Calculated properties

AM05 predicts that AlB3N3P [Cm] (remark: doubtful: it includes the strain energy of another functional's geometry) has a formation energy from the elements of -0.63 eV per atom.
r2SCAN gives Ga3SiCN3 [Pm] a vibrational contribution to the free energy at 50 K of 87 meV atom⁻¹, a vibrational contribution to the free energy at 100 K of 86 meV atom⁻¹, a vibrational contribution to the free energy at 200 K of 81 meV atom⁻¹, a vibrational contribution to the free energy at 298 K of 69 meV atom⁻¹, a vibrational contribution to the free energy at 600 K of 3 meV atom⁻¹ and a vibrational contribution to the free energy at 1000 K of -138 meV atom⁻¹.
r²SCAN+rVV10 gives LiTaCl6 [P-31m] a cohesive energy E_c including the spin-orbit interaction of 3.89 eV per atom.
r2SCAN gives B33 HfNi [Cmcm] (remark: metallic, and in good metals electrons carry most of the heat) an electronic thermal conductivity κ_e at room temperature estimated using the Wiedemann-Franz law of 28 W/(m·K), a bulk-to-shear modulus ratio of 4.68, a longitudinal sound velocity v_L of 4.11 km s⁻¹, a shear-wave speed c_s of 1.68 km s⁻¹, an average sound speed v_avg of 1.90 km s⁻¹, a Debye temperature θ_D of 224 K and a theoretical minimum κ_L of 0.65 W/(m·K).
r2SCAN gives LiCd2(SeO3)2(OH) [P21/c] a minimum hydrogen–oxygen bond distance d_min of 0.97 angstrom, a minimum selenium–oxygen bond distance d_min of 1.70 angstrom, a minimum lithium–oxygen bond distance d_min of 1.92 angstrom and a minimum cadmium–oxygen bond distance d_min of 2.25 angstrom.
HSE06 gives a F–F defect pair (F_i–F_i) in wurtzite gallium(III) nitride (remark: the host may rearrange around F_i–F_i(+1); the host may rearrange around F_i–F_i(0)) a metastable (+1/0) thermodynamic transition level above the valence band edge of 2.04 eV and a metastable (+1/0) thermodynamic transition level below the conduction band edge of 1.16 eV.
r2SCAN gives rhodium(III) phosphate [Imma] a Fröhlich polaron coupling constant α_h of valence-band holes of 1.68, a large hole polaron binding energy of 151.1 meV and an average energy of the polar LO modes of 88 meV.
r²SCAN+U predicts that VO2(M2) [C2/m] has an effective mass of electrons of 1.10 m_0.
r2SCAN gives a C–Cu defect pair (C_O–Cu_i) in corundum (aluminium oxide) (remark: the host may rearrange around C_O–Cu_i(+3); a level of C_O–Cu_i may be missing) a (+3/+1) thermodynamic transition level above the valence band edge of 1.41 eV.
r2SCAN gives SrMgSn [P4/nmm] a ⟨V_Bader⟩(Sr) of 22.8 Å3, a ⟨V_Bader⟩(Mg) of 8.4 Å3 and a ⟨V_Bader⟩(Sn) of 59.5 Å3.
r2SCAN predicts that Sc3PtSi3(101) surface [Pnma] (outermost layer Pt, subsurface Si and Sc) has a direction-averaged surface stress (tensile positive) of 0.9 N/m.
r2SCAN predicts that NiB [Cmcm] has an elastic modulus c44 of 119 GPa, an elastic modulus c55 of 127 GPa and an elastic modulus c66 of 139 GPa.
PBEsol predicts that ordered Cd0.5Zn0.5O [Pna21] has a formation energy from the elements of -1.24 eV per atom.
GW (G₀W₀@HSE06) gives BeZn2Se3 [P3m1] (under 1 GPa) a calculated VBM–CBM gap of 3.65 eV.
r2SCAN predicts that beta-gallium oxyhydroxide [Pmn21] (absolute temperature 300 K) has a median free path ℓ of the phonons that carry heat of 32 nm, a κ-weighted median phonon speed of 3.8 km s⁻¹ and a median heat-carrier lifetime of 7.2 ps.
PBEsol predicts that defect chalcopyrite cadmium thiogallate [I-4] has a cell volume per atom of 22.1 Å3/atom. Measurements on it find a volume of 22.37 Å³/atom (diffraction).
r²SCAN+U gives BaCo2Si2O7 [C2/c] (at 600 K) a cubic force at classical thermal amplitudes (% of harmonic) of 21, a 100 × τ_4ph⁻¹/τ_total⁻¹ for heat-carrying modes of 25 and an off-diagonal contribution to lattice thermal conductivity in percent of 54.
r2SCAN gives Hf4IrRh3As4 [P-43m] a calculated VBM–CBM gap of 0.49 eV.
LDA gives Ni2Ga2Si [P-3m1] a cell volume per atom of 12.6 Å3/atom.
r2SCAN predicts that RbCuAm2S4 [Cmcm] has a net magnetization of 1.50 μB/atom.
r2SCAN gives Hf3VPd12 [P4/mmm] an intraband plasma frequency of 2.97 eV, a v_F,rms of 5.42 ×10⁵ m/s, a ρ_0λ product of 38.1 ×10⁻¹⁶ Ω m², a minimum plasma frequency of 2.48 eV, a maximum Drude plasma frequency of 3.19 eV and a product of resistivity and electron mean free path along the most favourable axis of 32.4 ×10⁻¹⁶ Ω m².
PET-MAD-S 1.6+D3(BJ) (machine-learned potential) gives Zn7S2Se3Te2 [R3m] a lowest optical phonon frequency at Γ (imaginary shown as negative) of 28.76 1/cm, a Tr(κ_L)/3 at room temperature of 11.63 W/(m·K), a phonon thermal conductivity perpendicular to the c-axis at room temperature of 12.44 W/(m·K), a κ_ph ∥ c at room temperature of 10.01 W/(m·K) and a lattice thermal conductivity (κ_xx + κ_yy + κ_zz)/3 at room temperature with one isotope per element of 12.10 W/(m·K).
r2SCAN gives Ba7H12Br2 [P-6] an E_hull of 0.0 meV atom⁻¹, a cohesive energy E_c of 3.08 eV per atom and a density of 4.40 g/cm3.
BEEF-vdW gives SrNiCuGa [R3m] a cell volume per atom of 20.8 Å3/atom.
r²SCAN+rVV10 gives BaAgCuSe2 [Cmme] an E_hull of 55 meV atom⁻¹, a cohesive energy E_c of 3.99 eV per atom and a density of 6.48 g/cm3.
r2SCAN predicts that Y2Co3Ni [R-3m] has a smallest cobalt–cobalt separation d_min of 2.47 angstrom, a minimum cobalt–nickel bond distance d_min of 2.63 angstrom and a minimum yttrium–nickel bond distance d_min of 2.92 angstrom.
DD-RSH-CAM with spin-orbit coupling predicts that SiBr2Cl2 [C2/c] has a calculated VBM–CBM gap of 7.71 eV.
PBEsol predicts that Sc2InN3 [P-3m1] (uniaxially strained by +0.5% along [0001]) has a lowest optical phonon frequency at Γ (imaginary shown as negative) of 117.5 1/cm, a Tr(κ_L)/3 at room temperature of 12.29 W/(m·K), a phonon thermal conductivity perpendicular to the c-axis at room temperature of 13.57 W/(m·K), a κ_ph ∥ c at room temperature of 9.728 W/(m·K) and a lattice thermal conductivity (κ_xx + κ_yy + κ_zz)/3 at room temperature with one isotope per element of 12.30 W/(m·K).
HSE06 predicts that BaB2S4 [Cc] has a calculated VBM–CBM gap of 3.68 eV.
HSE06 predicts that the (100) surface of CoPtNi2 [I4/mmm] (9.0 Å film) has a net magnetization of 1.11 μB/atom.
r2SCAN gives BaBiO2I [Cmcm] a r.m.s. amplitude of vibration of oxygen parallel to the a axis at 298 K of 0.098 angstrom, a r.m.s. amplitude of vibration of oxygen parallel to the b axis at 298 K of 0.133 angstrom, an rms vibrational amplitude of oxygen in the c direction at 298 K of 0.096 angstrom, a r.m.s. amplitude of vibration of iodine parallel to the a axis at 298 K of 0.133 angstrom, a r.m.s. amplitude of vibration of iodine parallel to the b axis at 298 K of 0.142 angstrom and an rms vibrational amplitude of iodine in the c direction at 298 K of 0.120 angstrom.
HSE06 predicts that the (100) surface of NbPd7 [I4/mmm] (5.9 Å film) has a calculated VBM–CBM gap of 0.00 eV.